{"formula": "PtPd2", "sg": "I4/mmm", "xc": "revTPSS", "average DOS within approximately ±0.2 eV of the Fermi level [states/eV per atom]": 2.071, "average band velocity magnitude at E_F [10⁵ m/s]": 2.858}
{"formula": "FeCoGa", "sg": "I4mm", "case": "(100) slab, 5.7 Å film", "xc": "hybrid DFT (HSE06)", "average DOS within approximately ±0.2 eV of the Fermi level [states/eV per atom]": 0.300, "largest atomic spin magnetic moment [Bohr magnetons]": 3.161}
{"formula": "CdZn5Ga4", "sg": "R-3m", "xc": "DFT (r2SCAN)", "average DOS within approximately ±0.2 eV of the Fermi level [states/eV per atom]": 0.274}
{"formula": "LaYAg3Zn", "sg": "Cm", "xc": "MGGAC", "average DOS within approximately ±0.2 eV of the Fermi level [states/eV per atom]": 0.699}
{"formula": "Ta2Si3Ge5", "sg": "R3m", "xc": "DFT (PBEsol)", "average DOS within approximately ±0.2 eV of the Fermi level [states/eV per atom]": 0.569}
{"formula": "Nb5Ni", "sg": "Cmmm", "case": "(010) slab, 13.2 Å film", "xc": "DFT (r2SCAN)", "average DOS within approximately ±0.2 eV of the Fermi level [states/eV per atom]": 1.162}
{"formula": "TiNiGe", "sg": "P-62m", "case": "+0.8% biaxial strain in the (10-10) plane", "xc": "optPBE-vdW", "average DOS within approximately ±0.2 eV of the Fermi level [states/eV per atom]": 0.701, "strain energy E_s [meV/atom]": 1.309, "direction-averaged in-plane stress σ_ip (positive for tension) [GPa]": 1.885}
{"formula": "Nb2TaMo", "sg": "Fm-3m", "xc": "BLYP", "average DOS within approximately ±0.2 eV of the Fermi level [states/eV per atom]": 1.184, "average band velocity magnitude at E_F [10⁵ m/s]": 5.509}
{"formula": "Li5Ga4", "sg": "P-3m1", "xc": "hybrid DFT (HSE06)", "average DOS within approximately ±0.2 eV of the Fermi level [states/eV per atom]": 0.116}
{"formula": "Ag5H3F2", "sg": "C2/m", "xc": "DFT (r2SCAN)", "average DOS within approximately ±0.2 eV of the Fermi level [states/eV per atom]": 0.092}
{"formula": "SrMg2Zn2Ga2", "sg": "R-3m", "xc": "OFR2", "average DOS within approximately ±0.2 eV of the Fermi level [states/eV per atom]": 0.263}
{"formula": "VMo", "sg": "Pmmn", "case": "(010) surface, 13.0 Å film", "xc": "r²SCAN+SOC", "average DOS within approximately ±0.2 eV of the Fermi level [states/eV per atom]": 0.934}
{"formula": "TiNbMo4Ru2", "sg": "R-3m", "case": "(10-10) slab, 3.8 Å film", "xc": "DFT (PBEsol)", "average DOS within approximately ±0.2 eV of the Fermi level [states/eV per atom]": 0.996}
{"formula": "MgCuO2", "sg": "I4mm", "case": "on the lattice of MgSnO2", "xc": "DFT-LDA", "average DOS within approximately ±0.2 eV of the Fermi level [states/eV per atom]": 0.184, "average band velocity magnitude at E_F [10⁵ m/s]": 6.327, "c11 [GPa]": 209.2, "c12 [GPa]": 100.5, "c13 [GPa]": -10.11, "c33 [GPa]": -7.25}
{"formula": "BaVN3", "sg": "Cmcm", "xc": "N12", "average DOS within approximately ±0.2 eV of the Fermi level [states/eV per atom]": 0.251}
{"formula": "In4C3", "sg": "R-3m", "case": "+4.5% uniaxial strain along [11-20]", "xc": "DFT (PBEsol)", "average DOS within approximately ±0.2 eV of the Fermi level [states/eV per atom]": 0.064, "strain energy E_s [meV/atom]": 14.33, "applied uniaxial stress (σ > 0 for tension) [GPa]": 5.981}
{"formula": "RuPdGaAl", "sg": "F-43m", "xc": "DFT (r2SCAN)", "average DOS within approximately ±0.2 eV of the Fermi level [states/eV per atom]": 0.361, "average band velocity magnitude at E_F [10⁵ m/s]": 4.902, "intraband plasma frequency ω_p (isotropic average) [eV]": 4.950, "product of resistivity and electron mean free path, averaged over directions [10⁻¹⁶ Ω m²]": 14.09}
{"formula": "Rh2MnAl", "sg": "P4/mmm", "xc": "PBEsol+SOC", "average DOS within approximately ±0.2 eV of the Fermi level [states/eV per atom]": 0.495, "largest atomic spin magnetic moment [Bohr magnetons]": 3.402, "maximum absolute local orbital moment [Bohr magnetons]": 0.031}
{"formula": "Zn", "sg": "R-3m", "xc": "hybrid DFT (HSE06)", "average DOS within approximately ±0.2 eV of the Fermi level [states/eV per atom]": 0.241, "average band velocity magnitude at E_F [10⁵ m/s]": 14.04}
{"formula": "Ca2Pd3AgSn4", "sg": "P-4m2", "xc": "TM", "remark": "doubtful: the k-mesh, or the interpolation on it, may be too coarse", "average DOS within approximately ±0.2 eV of the Fermi level [states/eV per atom]": 0.448}
{"formula": "Heusler Co2FeSi", "case": "+2.25% biaxial strain in the (001) plane, other dimensions held", "xc": "WC", "average DOS within approximately ±0.2 eV of the Fermi level [states/eV per atom]": 1.119, "average band velocity magnitude at E_F [10⁵ m/s]": 2.171, "spin polarisation in the vicinity of the Fermi level [%]": -66.18, "largest atomic spin magnetic moment [Bohr magnetons]": 2.792, "measured": "unstrained Co2FeSi (L2_1 full Heusler, Fm-3m): ordered moment 2.6 μB (for Fe, 300 K, XMCD at L2)"}
{"formula": "V3In", "sg": "Cmmm", "xc": "SCAN", "average DOS within approximately ±0.2 eV of the Fermi level [states/eV per atom]": 1.141, "average band velocity magnitude at E_F [10⁵ m/s]": 2.724}
{"formula": "IrPtNi2Al4", "sg": "I4mm", "case": "+1.5% uniaxial strain along [110]", "xc": "DFT (r2SCAN)", "average DOS within approximately ±0.2 eV of the Fermi level [states/eV per atom]": 0.444, "strain energy E_s [meV/atom]": 0.701, "applied uniaxial stress (σ > 0 for tension) [GPa]": 0.992}
{"formula": "D019 WIr3", "xc": "hybrid DFT (HSE06)", "remark": "doubtful", "average DOS within approximately ±0.2 eV of the Fermi level [states/eV per atom]": 0.409}